DFT results

CaLa2Y in R-3m was studied in r2SCAN, where its mean atomic volume equals 38.0 Å³/atom.

Within PET-MAD-S 1.6 (machine-learned potential), TiIrGe in F-43m is found to have a mean atomic volume of 17.6 Å³/atom.

RaBiAtO6 in P312 was studied in r2SCAN, where its mean atomic volume equals 18.7 Å³/atom.

Within r2SCAN, MoIr3 in P63/mmc is found to have a mean atomic volume of 14.4 Å³/atom. In the lab, MoIr3 (P63/mmc) shows a volume of 14.29 Å³/atom (diffraction).

NiPd2Cd in P4/mmm was studied in PBEsol, where its mean atomic volume equals 14.5 Å³/atom.

orthorhombic erbium ultraphosphate was studied in r2SCAN, where its mean atomic volume equals 12.3 Å³/atom.

Sc5Ge3 in P63/mcm was studied in r2SCAN+rVV10, where its mean atomic volume equals 19.9 Å³/atom.

Within r2SCAN, TaNi4B2 in Cmmm is found to have a mean atomic volume of 9.8 Å³/atom.

Within r2SCAN, Li3Mg2NbO6 in Fddd is found to have a mean atomic volume of 9.2 Å³/atom.

C9H13Cl2CoNS2 in P-1 was studied in r2SCAN+rVV10, where its mean atomic volume equals 10.8 Å³/atom.

Kr (krypton) in Im-3m was studied in HSE06+D3, where its mean atomic volume equals 55.4 Å³/atom.

Within LDA, MoTiCN in R3m (at 7.5 GPa) is found to have a mean atomic volume of 9.4 Å³/atom.

Within r2SCAN, Pd4Sn in I4/m is found to have a mean atomic volume of 15.8 Å³/atom.

Within r2SCAN+rVV10, PbHgTi2O6 in P42/nmc is found to have a mean atomic volume of 11.7 Å³/atom.

Within r2SCAN, Sc2NbZn in P4/mmm (biaxial ε∥ = -1.2%, (100) plane) is found to have a mean atomic volume of 19.2 Å³/atom.

Within r2SCAN+SOC, TaNbWZn in I4/mmm is found to have a mean atomic volume of 16.4 Å³/atom.